DFT results

V2Co3Ni (Cmmm), at p = 10 GPa / r2SCAN+rVV10 / volume: 10 A^3/atom
CTi2 (P-3m1) / optB86b-vdW / volume: 13 A^3/atom
GaAlBAs3 (Cm) / HSE03 / volume: 20 A^3/atom
Mo2CoNi6 (C2/m) / r2SCAN / volume: 12 A^3/atom
NbSi (Cmmm) / PBEsol / volume: 15 A^3/atom
CeTiN2 (Pmmn) / r2SCAN / volume: 13 A^3/atom
BaSrLa4Ca2O10 (I422) / PBEsol / volume: 16 A^3/atom
Y8Pd2Zn (C2/m) / r2SCAN / volume: 27 A^3/atom
La2HfO5 (Pnma) / r2SCAN / volume: 16 A^3/atom
Ni4InAl3 (P4/mmm) / LDA / volume: 12 A^3/atom
HgGa4Sb4Te (R3m) / r2SCAN / volume: 30 A^3/atom
NbW6Al (C2/m) / HISS / volume: 16 A^3/atom
CsNa2Au3Sb2 (R-3m) / r2SCAN+rVV10 / volume: 28 A^3/atom
Ba2PdAs2 (C2/m) / r2SCAN+rVV10 / volume: 29 A^3/atom
La2Y2Rh3 (C2/m) / r2SCAN / volume: 25 A^3/atom
Gd3SbO3 (C2/m), at p = 20 GPa / r2SCAN (remark: not the ground state) / volume: 16 A^3/atom [expt.: Gd3SbO3 (C2/m) at ambient pressure: volume 19.30 Å³/atom (293 K, diffraction)]
cobalt(II) orthosilicate (Fd-3m) / r2SCAN+U / volume: 10 A^3/atom [expt.: Co2SiO4 (Pnma): volume 10.54 Å³/atom (diffraction)]
InGaAl4P2As4 (Cm) / r2SCAN / volume: 23 A^3/atom
MoNi4 (I4/m) / HSE06 / volume: 11 A^3/atom [expt.: volume 11.66 Å³/atom (diffraction)]
SrAlGe (P-6m2) / r2SCAN / volume: 25 A^3/atom
Ca2SnS4 (Pbam) / HSE06 / volume: 23 A^3/atom
InGa3Ge2S2 (C2) / r2SCAN / volume: 23 A^3/atom
YZrAl4 (F-43m) / r2SCAN / volume: 19 A^3/atom
TlMgPuO6 (P42nm) / r2SCAN / volume: 13 A^3/atom